Simulation summary

Zn₃Ta₂O₈ (C2/c), holes by r2SCAN + SOC (remark: The holes are so heavy that they may hop rather than move in bands, which the calculation assumes) -> max. power factor/τ (T = 300 K) 14 ×10¹⁰ W/(m K² s)
Y₆RhP₂S₃ (C2/m) by r²SCAN -> Drude plasma frequency 2.39 eV, rms electron group velocity at EF 3.37 ×10⁵ m/s, ρ·λ 32.9 ×10⁻¹⁶ Ω m², minimum plasma energy ħω_p 1.79 eV, largest principal plasma frequency 2.84 eV, resistivity scaling figure of merit ρλ for the best axis 24.4 ×10⁻¹⁶ Ω m²
K₂PuF₆ (Immm) by r2SCAN+U -> enthalpy of formation -3.60 eV per atom
PbSn₂S₃ (P-3m1) by r²SCAN -> lowest Γ-point phonon frequency excluding acoustic modes (imaginary reported as negative) -63.50 cm^-1
LaMgGa₃ (I-4m2) by r²SCAN -> shortest Ga–Ga distance 2.49 Å, closest Mg–Ga contact distance 2.68 Å, closest La–Ga contact distance 3.32 Å
LiGeVTe₃ (P2₁/m) by r2SCAN+rVV10 shifted to the HSE06 gap -> computed absorption onset relative to the band gap 0.08 eV, energy at which direct absorption first reaches 10 per micrometre 1.47 eV, α_direct at λ = 589 nm 35 per μm, ideal solar cell efficiency for a 0.5 μm thick absorber with direct absorption only 14.1 %
K₂HfBr₆ (P2₁/c) by r2SCAN+rVV10 -> splitting of the top two valence bands 0.00 eV
non-crystalline germanium-tellurium (17 at.% Ge and 83 at.% Te) by r2SCAN+D3 (remark: a learned potential made the glass) -> formation energy 0.078 eV per atom
C₂H₅ClZn (Pbca) by r2SCAN+rVV10 -> effective mass of holes in the b direction 5.0 m_0, mh* (∥ c) 11 m_0, hole mass along the a-axis 24 m_0
BaRuO₄Cl (P-1) by r²SCAN -> computed E_gap 0.25 eV
NbPt (P2/m) by mBEEF -> atomic volume 15.7 Å³/atom
KCrS2O8 (P-3) by PBEsol+U -> net magnetization 0.25 μB per atom; vs measured: saturation moment per atom = 0.25 μB (powder, 1.8 K, magnetisation against field)
MnRu₃Al₄ (I4/mmm) by r²SCAN -> 3d-projected local density of states at the Fermi level per eV per manganese atom 0.23, 4d-projected local density of states at the Fermi level per eV per ruthenium atom 0.42, 3p-projected local density of states at the Fermi level per eV per aluminum atom 0.14
CdZnHfS₄ (Imma) by r2SCANh -> atomic volume 21.4 Å³/atom
C₅H₈NO₃PS (P2₁/c) by r2SCAN+D4 (remark: doubtful) -> electron effective mass 8.18 m_0
ScNbH4 (P4/mmm) by r²SCAN -> net magnetization 0.00 μB per atom
Ca4Mg3Ag (P4/mmm), (001) surface, ending in Mg over Ca, Mg, Ca and Mg by r²SCAN -> E_vac − EF 3.36 eV
TiGeO4 (P21/c), Sb on Ge's site by r2SCAN with HSE06 band edges (remark: further charges may be stable) -> zero-phonon transition energy for hole capture by the q = 0 defect 3.02 eV, structural relaxation energy after a defect of charge 0 captures a hole 0.66 eV, average vibrational quantum for hole capture by a center of charge 0 86 meV, lower-bound estimate of the Huang–Rhys parameter S for hole trapping in charge state 0 7.6, classical nonradiative hole-trapping barrier (defect charge 0 before capture) 2.10 eV, Eem (radiative h⁺ capture, initial charge 0) 2.36 eV
Nb₃S₅(001) surface (P1), outermost layer Nb, subsurface S and S and, on the other side, outermost layer S, subsurface S, Nb and S by r²SCAN -> surface energy γ̄ (mean of top and bottom surfaces) 1.10 J m⁻², mean surface stress (fxx + fyy)/2 (tension positive) 0.1 N/m
K₄Li₄TeSe₃ (Pm) by optPBE-vdW -> electron effective mass 0.27 m_0
Zr₂P (Pnma) by r²SCAN -> 4d-projected local density of states at the Fermi level per eV per zirconium atom 1.00, 3p-projected local density of states at the Fermi level per eV per phosphorus atom 0.11
CoInGaO₄ (Imma) by r2SCAN+U -> hole mass along the a-axis 0.87 m_0, effective mass of holes in the b direction 7.2 m_0
filled skutterudite NdOs₄P₁₂ by r²SCAN -> imaginary part of the interband dielectric function at 3 eV 11, imaginary part of the interband dielectric function at 5 eV 20
HfZrCO (R3m) by r²SCAN -> imaginary part of the interband dielectric function at 0.5 eV 96, imaginary part of the interband dielectric function at 0.75 eV 30, imaginary part of the interband dielectric function at 1 eV 9.6, imaginary part of the interband dielectric function at 1.25 eV 4.9, imaginary part of the interband dielectric function at 1.5 eV 4.6, imaginary part of the interband dielectric function at 2 eV 9.0
SnGeTe₂(10-17) surface (R3m) by r2SCAN+rVV10 -> surface formation energy 0.35 J m⁻²
Ba₇Ta₃O₁₅ (P1) by r²SCAN -> effective density of states for holes at T = 300 K 7.5e+20 cm⁻³, VB1–VB2 splitting in the spin channel of the VBM 0.00 eV, absolute VBM↑–VBM↓ separation 0.01 eV
GdAg₂InO₄ (P-3m1) by r²SCAN -> mean atoms-in-molecules (AIM) charge on Ag 0.50 e, mean atoms-in-molecules (AIM) charge on Gd 2.11 e, mean atoms-in-molecules (AIM) charge on In 1.94 e, mean atoms-in-molecules (AIM) charge on O -1.26 e
CsMnSeBr₆ (P1) by r2SCAN+U+rVV10 -> closest Se–Br contact distance 2.39 Å, closest Mn–Br contact distance 2.48 Å, closest Cs–Br contact distance 3.59 Å
InGa₂SbAs₂ (Cm) by GGA-PBEsol (remark: without LO-TO splitting) -> ω_max(Γ) 256 cm^-1
MgPtAsO6 (P-31c) by r²SCAN -> relative change in magnetic moment per unit volumetric strain, (dM/M)/(dV/V) 0.05, K 133 GPa
R-3m NaLuS2(10-14) on R-3m KLuS2(10-11), fit 2 by r2SCAN+rVV10 -> interface separation energy 0.460 J m⁻², closest atomic contact across the interface 2.64 Å, dipole-induced potential shift at the interface 0.595 eV
Mg₂SiO₄ (Cmc2₁), tantalum-for-magnesium substitution (Ta_Mg) (4-fold site), 1/12 substitution by DD-r2SCANH -> computed occupied-unoccupied gap 4.642 eV, total magnetization of the cell 1 μ_B, maximum spin magnetic moment on a single atom 0.774 μ_B